The (11-22) surface of LuBeGe in P-6m2 was studied in r2SCAN meta-GGA, where its work function equals 3.91 eV. Within PET-OMat-S (machine-learned potential), orthorhombic NbTiSi4 in Amm2 is found to have a shear modulus (Hill average) of 88.38 GPa, a Young's modulus (Hill average) of 220.0 GPa, a Poisson's ratio (Hill average) of 0.245, a longitudinal speed of sound in a polycrystal of 7.412 km/s, a transverse speed of sound in a polycrystal of 4.310 km/s and an elastic Debye temperature of 580.9 K. Within r2SCAN meta-GGA, La2Zn4Al3Sn in P-4m2 is found to have a nearest neighbours (Zn–Al) of 2.47 Å, a nearest neighbours (Zn–Sn) of 2.70 Å and a nearest neighbours (La–Zn) of 3.32 Å. monoclinic MgCoCm2O6 in P2_1/c was studied in r2SCAN+U, where its field gradient Vzz (Mg) equals -0.177 ×10²¹ V/m², its field gradient's asymmetry (Mg) equals 0.93, its quadrupole coupling size (Mg) equals 0.851 MHz, its highest NQR line (Mg) equals 0.228 MHz, its field gradient Vzz (Co) equals 14.3 ×10²¹ V/m² and its field gradient's asymmetry (Co) equals 0.20. The Fe_Cu defect in orthorhombic IrCuIn4 in Fmmm (sublattice concentration 1/4) was studied in HISS, where its density of states within about 0.4 eV of the Fermi level equals 0.392 states/eV per atom, its spin polarisation near the Fermi level equals 0.32 %, its net spin moment of the cell equals 3.311 μB and its largest spin moment on one atom equals 3.369 μB. Within DFT (PBEsol), cubic Mg6ZrTe8 in Fm-3m is found to have a shear modulus (Hill average) of 26.54 GPa, a Young's modulus (Hill average) of 65.95 GPa, an elastic constant C11 of 84.44 GPa, an elastic constant C12 of 21.83 GPa and an elastic constant C44 of 23.76 GPa. rhombohedral In5N2As2Sb in R3m was studied in DFT (PBEsol), where its lowest optical phonon at the zone centre (negative if imaginary) equals 22.60 cm⁻¹. Within r2SCAN+rVV10, rutile RuO2(101) grown on rhombohedral LaAlO3(0001), fit 4 is found to have a shortest distance across of 2.04 Å and an interface dipole of 1.88 eV. Within r2SCAN meta-GGA, monoclinic LaGa2Al3 in C2/m is found to have a bulk modulus of 74 GPa. Within r2SCAN+U, orthorhombic DyFeO3 in Pnma is found to have a nearest neighbours (Fe–O) of 2.00 Å and a nearest neighbours (Dy–O) of 2.23 Å. monoclinic FeCoP2 in P2_1/c was studied in r2SCAN meta-GGA, where its density equals 6.57 g/cm³, its energy above competing phases equals 17 meV/atom, its cohesive energy equals 4.51 eV/atom and its states at Fermi level equals 0.23 per eV per atom. Within r2SCAN meta-GGA, a (011)-oriented surface of orthorhombic BaAg2GaSn in Imm2 (Ba termination above Sn) is found to have a work function of 1.92 eV. Within r2SCAN+rVV10, a random mixed crystal of PbxMg1−xSe (x = 0.111) in Fm-3m is found to have a mixing energy of 33.6 meV/atom, an interaction parameter of 0.681 eV per shared site, a density of 4.81 g/cm³ and a volume above Vegard's law of 0.9 %. Within r2SCAN meta-GGA, cubic KBaGdWO6 in F-43m is found to have an electrons per atom (filled shells, Gd 4f) of 7.1, a band centre from the valence band top (filled shells, Gd 4f) of -1.95 eV, an electrons per atom (filled shells, W 5d) of 3.0, a band centre from the valence band top (filled shells, W 5d) of -3.96 eV, an electrons per atom (filled shells, O 2p) of 5.0 and a band centre from the valence band top (filled shells, O 2p) of -1.92 eV. A (102)-oriented surface of orthorhombic Ca3GaAs3 in Pnma was studied in r2SCAN meta-GGA, where its surface energy equals 0.75 J/m2. Within r2SCAN+U, monoclinic GaWMoO6 in Pc is found to have a highest phonon frequency of 821 cm-1, a mean phonon frequency of 384 cm-1, a Debye temperature of the mean phonon frequency of 737 K, a widest phonon gap of 22 cm-1, a zero point energy of 71.4 meV/atom and an isochoric specific heat at 298 K of 0.373 J/(g K). Within HSE06 hybrid DFT, orthorhombic BiNbO4 in C222_1 is found to have a computed least direct gap of 4.86 eV and a computed band gap with spin-orbit coupling of 4.01 eV. In the lab, BiNbO4 (phase not stated) shows a band gap of 3.5 eV. In the lab, BiNbO4 (P-1) shows an optical gap of 3.36 eV (at an unstated temperature, by diffuse reflectance, on a polycrystal). Within r2SCAN+U, β-FeSO4 is found to have a mean Bader basin volume (Fe) of 10.1 Å³, a mean Bader basin volume (S) of 3.4 Å³ and a mean Bader basin volume (O) of 14.4 Å³. Within r2SCAN+rVV10, CsLiBr2 in P4/nmm is found to have an energy above hull of 1 meV/atom, a cohesive energy of 3.24 eV/atom and a density of 3.85 g/cm³. Within MACE-MPA-0 (machine-learned potential), orthorhombic Ir2PtCuAl4 in C222 is found to have a lowest optical phonon at the zone centre (negative if imaginary) of 62.27 cm⁻¹. tetragonal AuLiCuPSe4 in I-4 (uniaxial strain ∥ [001]: +1.5%) was studied in HSE06 hybrid DFT, where its computed band gap equals 1.43 eV. monoclinic FrCsIn2S4 in C2 was studied in r2SCAN+D3(BJ), where its hole mass (harmonic mean over directions) equals 1.393 m_e and its highest zone-centre vibration of the computed cell equals 346.1 cm⁻¹. Within r2SCAN meta-GGA, Sr on a Ge(110) substrate is found to have an interface energy of -1.42 J/m². Within r2SCAN meta-GGA, tetragonal ordered TaNi2Al1.5Ga1.5 in I4/mmm is found to have a volume of 13.3 Å³/atom. Within r2SCAN with spin–orbit coupling, trigonal ordered Cs1.5Rb0.5HgCl4 in P-3m1 is found to have a r2SCAN gap with the coupling of 3.61 eV. The Al_Ge defect in orthorhombic Ge2ON2 in Cmc2_1 (assuming phase equilibrium with the bulk decomposition products) was studied in r2SCAN with HSE06 band edges (remark: further charges may be stable), where its formation energy with Fermi level at valence band top (charge 0) equals 2.80 eV and its formation energy with Fermi level at valence band top (charge -1) equals 4.19 eV. Within r2SCAN meta-GGA, trigonal Ag2SnAs2 in P-3m1 is found to have a density of 7.468 g/cm³, a mean distance to the nearest neighbour of 2.745 Å, a lattice constant a of 4.115 Å, a lattice constant c of 7.345 Å and a mean distance from As to its 7 nearest neighbours of 2.795 Å. Within r2SCAN+rVV10, orthorhombic SnSeS in Pmn2_1 is found to have an energy above hull of 5 meV/atom, a cohesive energy of 3.56 eV/atom, a density of 5.13 g/cm³ and a formation energy with spin-orbit coupling of -0.473 eV/atom. The Se_V defect in zircon-type ScVO4 in I4_1/amd (sublattice concentration 1/6) was studied in WC (remark: doubtful: it includes the strain energy of another functional's geometry), where its substitution energy equals 7.55 eV. Within r2SCAN meta-GGA, monoclinic RbGd(NH2)4 in C2/c is found to have an electron density of states mass of 0.48 m_e, an effective density of conduction states at 300 K of 8.4e+18 per cm³, a distance to the next conduction band of its spin of 1.17 eV, a hole mass of 7.2 m_e, a hole density of states mass of 9.1 m_e and an effective density of valence states at 300 K of 6.9e+20 per cm³. MgCd4S5 in I-4 was studied in a hybrid's calculation of manganese's light (HSE06 ΔSCF on r2SCAN+U's structure, scaled to measurement), where its energy of Mn²⁺'s emission equals 2.16 eV. Within r2SCAN meta-GGA, hexagonal Ba3MnN3 in P6_3/m is found to have a net moment of 0.00 μB/atom.